DFT results

compound	symmetry	case	theory	remark	result	observed
ZnBeSi$_{2}$As$_{4}$	C2	-	HSEsol	doubtful: it includes the strain energy of another functional's geometry	total-energy difference E − E(ordered I$\bar{4}$) 0.384 meV per atom	-
alpha-gallium nitride	-	Ge–vacancy complex (GeGa–VGa)	r²SCAN	-	(0/+1) charge transition level above the VBM 0.42 eV; (-1/0) charge transition level above the VBM 1.01 eV; (-2/-1) charge transition level above the VBM 1.43 eV	-
GaZnLa$_{3}$	Cmcm	-	r²SCAN	-	4s orbital population per Ga atom (occupied states) 1.2; normalized first moment of the occupied Ga 4s projected density of states about E$_{F}$ -5.93 eV; 4p orbital population per Ga atom (occupied states) 2.1; normalized first moment of the occupied Ga 4p projected density of states about E$_{F}$ -1.41 eV	-
Al$_{2}$InPd$_{5}$(130) slab	Cmmm	-	r²SCAN	-	surface energy per unit area 1.38 J/m2	-
RbTl2PaSe4	P2/m	-	r²SCAN+rVV10	-	E$_{hull}$ 40 meV per atom; atomisation energy per atom 4.02 eV/atom; volumetric mass density 6.72 g/cc; formation energy with SOC -1.089 eV/atom	-
NbRe4N3	P-6m2	-	r²SCAN	-	G-modulus 218 GPa; E-modulus 552 GPa	-
TcAgTlCl$_{6}$	P$\bar{3}$1c	-	HSE	-	computed band-gap energy 2.27 eV	-
rock-salt silver bromide	-	-	r²SCAN	-	modulus of rigidity (Hill average) 10.14 GPa; E$_{VRH}$ 28.33 GPa; single-crystal elastic constant C11 66.86 GPa; single-crystal elastic constant C12 35.53 GPa; single-crystal elastic constant C44 7.52 GPa; Poisson's ratio (Hill) 0.397	shear modulus 8.89 GPa (rock salt, 298 K, Hill average of single-crystal constants, ultrasonic pulse), Young's modulus 24.7 GPa, C11 56.3 GPa (rock-salt, single crystal, 300 K), C12 33 GPa (single crystal, 293 K, ultrasonic), C44 7.2 GPa (300 K), Poisson's ratio 0.397 (NaCl type, polycrystal, Voigt average from single-crystal elastic constants)
Ra2YbB6O12	R-3	-	r²SCAN	-	5d orbital population per Yb atom (occupied states) 0.8; normalized first moment of the occupied Yb 5d projected density of states about E$_{F}$ -7.81 eV; normalized first moment of the occupied Yb 4f projected density of states about E$_{F}$ -0.07 eV; 2p orbital population per B atom (occupied states) 0.8; normalized first moment of the occupied B 2p projected density of states about E$_{F}$ -9.13 eV	-
ordered PtZrMo$_{0.5}$W$_{0.5}$S$_{6}$	C2	-	HSE	-	maximum site-projected spin moment 2.108 Bohr magnetons	-
Bi$_{2}$Rh	P2$_{1}$/c	-	HSE06 with spin–orbit coupling	-	intrinsic conductivity per unit relaxation time (σ/τ) along the best-conducting principal axis at T = 300 K 16 ×10¹⁸ per Ω m s; intrinsic conductivity per unit relaxation time (σ/τ) along the best-conducting principal axis at T = 600 K 26 ×10¹⁸ per Ω m s; intrinsic conductivity per unit relaxation time (σ/τ) along the best-conducting principal axis at T = 900 K 39 ×10¹⁸ per Ω m s; undoped electrical conductivity over relaxation time along the second principal axis at 300 K 14 ×10¹⁸ per Ω m s; undoped electrical conductivity over relaxation time along the second principal axis at 600 K 26 ×10¹⁸ per Ω m s; undoped electrical conductivity over relaxation time along the second principal axis at 900 K 39 ×10¹⁸ per Ω m s	-
W$_{4}$Mg$_{3}$Se$_{4}$S$_{4}$Cl$_{6}$	P1	Cl vacancy (VCl)	the study of a defect in HSE06 (with r²SCAN+rVV10's lattice and size correction)	-	E$_{A}$ − E$_{VBM}$ of the defect (HSE06) 2.03 eV; depth of the deepest anion vacancy level from the nearest band edge (HSE06) 0.44 eV; donor level below the CBM (HSE06) 0.44 eV	-
PaPbLi$_{2}$Cl$_{8}$	P$\bar{1}$	-	r²SCAN+rVV10	-	E$_{hull}$ 60 meV per atom; atomisation energy per atom 3.95 eV/atom; volumetric mass density 3.71 g/cc; formation energy with SOC -1.943 eV/atom	-
Cs2ZnSn3Se8	P2_12_12_1	-	r²SCAN	-	formation energy from the elements -0.81 eV/atom	-
Sn$_{5}$GaNiY$_{2}$(113) slab	Amm2	nonmagnetic calculation	r²SCAN	-	surface energy per unit area 0.86 J/m2	-
MnHf$_{2}$	C2/m	-	r²SCAN	-	electric field gradient V$_{zz}$ at Mn 5.44 ×10²¹ V/m²; quadrupole asymmetry parameter for manganese 0.81; Mn NQCC (absolute value) 43.4 MHz; highest ν$_{NQR}$(Mn) 11.8 MHz	-
YSeCl	F$\bar{4}$3m	with the lattice vectors of LaSeCl	vdW-DF-C09	-	computed lowest direct bandgap 2.407 eV	-
AlBN$_{2}$	Pmc2$_{1}$	-	GGA-PBEsol	-	modulus of rigidity (Hill average) 168.1 GPa; E$_{VRH}$ 416.7 GPa; Poisson's ratio (Hill) 0.240; Vickers hardness (empirical model) 25.38 GPa; speed of sound (longitudinal, polycrystalline) 12.03 km/s	-
cassiterite (tin dioxide)	-	Pt-on-Sn substitution (PtSn)	r²SCAN with HSE06 band edges	-	(+1/+2) charge transition level above the VBM 0.27 eV; (+1/+2) charge transition level below the CBM 2.57 eV; (0/+1) charge transition level above the VBM 1.22 eV; (0/+1) charge transition level below the CBM 1.62 eV	-
ordered InP$_{0.2}$Sb$_{0.8}$	Cmmm	-	MS-PBEl	-	density of states within about 0.2 eV of the Fermi energy 0.488 states/eV per atom	-
brannerite-type MgV2O6	C2/m	-	r²SCAN shifted to the HSE06 gap	-	absorption threshold for vertical transitions at α = 1 μm⁻¹ 4.17 eV; computed absorption onset relative to the band gap 0.01 eV; absorption threshold for vertical transitions at α = 10 μm⁻¹ 4.38 eV; direct optical absorption coefficient α at λ = 589 nm 0.00 per μm; ideal solar cell efficiency for a 0.5 μm thick absorber with direct absorption only 0.0 %	-
ordered Zr$_{0.5}$Ti$_{0.5}$Sb$_{0.5}$P$_{0.5}$	P6$_{3}$mc	-	r²SCAN	-	CIE L* 74; CIELAB red-green coordinate a* 2; b* value 0.00; C*$_{ab}$ 2	-
Sn$_{3}$SeS$_{2}$	C2/c	-	r²SCAN+rVV10	-	5s orbital population per Sn atom (occupied states) 1.9; normalized first moment of the occupied Sn 5s projected density of states about E$_{F}$ -6.35 eV; 5p orbital population per Sn atom (occupied states) 1.7; 4p orbital population per Se atom (occupied states) 4.5; normalized first moment of the occupied Se 4p projected density of states about E$_{F}$ -3.84 eV; 3p orbital population per S atom (occupied states) 4.6	-
disilicon dinitride oxide	-	Fe interstitial migration, orthorhombic, neutral charge state, unpaired electrons: 2	RPA+ on r²SCAN's orbitals	this method missed its lab check	migration barrier along [0 0 1] 0.46 eV	-